{"formula": "CaMn2Si4O12", "sg": "P1", "xc": "HSE06 hybrid DFT", "calculated Eg [eV]": 2.56}
{"formula": "Zr3Ti2Al4", "sg": "C2/m", "xc": "r2SCAN meta-GGA", "remark": "metallic, and in good metals electrons carry most of the heat", "ratio of bulk to shear moduli (K/G)": 1.60, "vl [km/s]": 6.45, "vt [km/s]": 3.76, "average sound speed v_avg [km/s]": 4.17, "Debye temperature [K]": 468, "minimum phonon thermal conductivity [W m-1 K-1]": 1.1}
{"formula": "K3CaY3Sc6Ni6Bi8Se3", "sg": "P3m1", "xc": "r2SCAN+rVV10", "cell volume per atom [Å^3/atom]": 25.6}
{"formula": "Sn4TeS3", "sg": "Pmn21", "xc": "r2SCAN+rVV10", "cell volume per atom [Å^3/atom]": 28.1}
{"formula": "Ag2PdSn", "sg": "P-6m2", "case": "(11-20) surface, 6.0 Å film", "xc": "HSE06 hybrid DFT", "electron work function [eV]": 4.35}
{"formula": "Nb2Re2S7Te", "sg": "Pm", "case": "+1.5% uniaxial deformation along [010], cell otherwise fixed", "xc": "rVV10", "remark": "doubtful: the gap is so narrow that the bands may be inverted", "me* [m_0]": 4.17}
{"formula": "ZnSe(110)–V interface", "xc": "r2SCAN with HSE06 band edges", "remark": "this method failed a lab check: a barrier's change between two contacts on one III–V crystal; this method failed a lab check: a barrier's change between two nitrides or other such compounds on Si or Ge", "barrier height ΦBn [eV]": 0.496, "barrier height ΦBp [eV]": 1.79}
{"formula": "PbSe2", "sg": "I4/mcm", "xc": "r2SCAN + spin-orbit coupling", "remark": "The undoped crystal's own electrons and holes change the coefficient by 10 μV/K or more up to 10²⁰ per cm³ at 300 K, up to 10²⁰ at 600 K and up to 10²⁰ at 900 K, and the second set's often at heavier doping and lower temperature too. Those values, of which some even have their sign reversed, hang on the overlap, and on giving electrons and holes the same relaxation time. r2SCAN can close a real gap. HSE06 gives these bands no gap", "300 K thermoelectric power (TEP) without doping [μV K⁻¹]": -27, "600 K thermoelectric power (TEP) without doping [μV K⁻¹]": -24, "900 K thermoelectric power (TEP) without doping [μV K⁻¹]": -22}
{"formula": "tetragonal BiOCl", "experimental value": "BiOCl (P4/nmm): bulk modulus = 54 GPa (nanostructure, high-pressure X-ray diffraction)", "xc": "r2SCAN+rVV10", "bulk modulus [GPa]": 61}
{"formula": "Sc3Mg4In", "sg": "Immm", "xc": "r2SCAN meta-GGA", "Curie–Weiss temperature [K]": 149}
{"formula": "Ba7Ag2Au2", "sg": "Imm2", "xc": "r2SCAN meta-GGA", "density of states at the Fermi level [per eV per atom]": 0.80}
{"formula": "Ti3GaAl2", "sg": "Cmmm", "xc": "r2SCAN meta-GGA", "elastic constant C11 [GPa]": 194, "elastic constant C12 [GPa]": 88.3, "elastic constant C13 [GPa]": 88.2, "elastic constant C22 [GPa]": 193, "elastic constant C23 [GPa]": 88.7, "elastic constant C33 [GPa]": 193}
{"formula": "Sc3In3ZrSe8", "sg": "R-3m", "case": "at 300 K", "xc": "r2SCAN+rVV10", "median group velocity of heat-carrying phonons along the direction of highest thermal conductivity [km/s]": 1.5, "median lifetime of heat-carrying phonons along the direction of highest thermal conductivity [ps]": 1.9}
{"formula": "Sc2NiPt2Zn", "sg": "Ibam", "xc": "r2SCAN meta-GGA", "electric field gradient Vzz at Sc [×10²¹ V/m²]": 0.92, "electric field gradient asymmetry η at the scandium nucleus": 0.08, "Sc NQCC (absolute value) [MHz]": 4.87, "highest Sc NQR frequency [MHz]": 1.04, "electric field gradient Vzz at Ni [×10²¹ V/m²]": -0.90, "electric field gradient asymmetry η at the nickel nucleus": 0.72}
{"formula": "LaSc5In6", "sg": "Immm", "xc": "r2SCAN meta-GGA", "400–700 nm absorption cross section per volume of a sphere in water in the small-particle limit [μm²/μm³]": 16, "700–1350 nm absorption cross section per volume of a sphere in water in the small-particle limit [μm²/μm³]": 4.3}
{"formula": "Ca4Ru6O19", "sg": "I23", "xc": "r2SCAN meta-GGA", "pressure derivative of the highest mode frequency [cm-1/GPa]": 5.0, "Grüneisen parameter of the highest-frequency mode": 0.73, "minimum Grüneisen coefficient of vibrational modes with wavenumbers of at least 50 cm-1": -4.4, "bulk modulus B [GPa]": 105}
{"formula": "MnAu8", "sg": "I4/mmm", "xc": "r2SCAN meta-GGA", "remark": "metallic, and in good metals electrons carry most of the heat", "Wiedemann–Franz estimate of the electron thermal conductivity in PBEsol at 300 K [W m-1 K-1]": 56, "ratio of bulk to shear moduli (K/G)": 8.68, "vl [km/s]": 3.12, "vt [km/s]": 0.99, "average sound speed v_avg [km/s]": 1.12, "Debye temperature [K]": 129, "minimum phonon thermal conductivity [W m-1 K-1]": 0.42}
{"formula": "Cu6GaSi", "sg": "P-6m2", "xc": "r2SCAN meta-GGA", "density of states at the Fermi level [per eV per atom]": 0.30}
{"formula": "Ba3SrAg", "sg": "Cm", "xc": "r2SCAN meta-GGA", "volumetric mass density [g cm⁻³]": 3.95}
{"formula": "Ca2RhAu3Ge4", "sg": "P-4m2", "xc": "r2SCAN meta-GGA", "mean Bader atomic volume of calcium [Å3]": 14.1, "mean Bader atomic volume of rhodium [Å3]": 20.6, "mean Bader atomic volume of gold [Å3]": 25.2, "mean Bader atomic volume of germanium [Å3]": 18.4}
{"formula": "scheelite-type LaAsO4", "case": "substitutional Tb on the La site (Tb_La), under the most favorable growth conditions for the defect", "xc": "r2SCAN with HSE06 band edges", "remark": "further charges may be stable", "energy of defect formation with the Fermi level at the gap centre [eV]": 0.33}
{"formula": "TlPbI3", "sg": "Cmcm", "xc": "BEEF-vdW", "E_form [eV atom⁻¹]": -0.71}
{"formula": "Na2Ir2O7", "sg": "I4_1md", "xc": "r2SCAN meta-GGA", "remark": "the magnetic order is undecided", "magnetic moment per atom [μB per atom]": 0.00}
{"formula": "Fe9ZnGe2", "sg": "I4/mmm", "xc": "r2SCAN meta-GGA", "reflectivity (450 nm) [%]": 51, "reflectivity (550 nm) [%]": 53, "reflectivity (633 nm) [%]": 56, "reflectivity (650 nm) [%]": 57}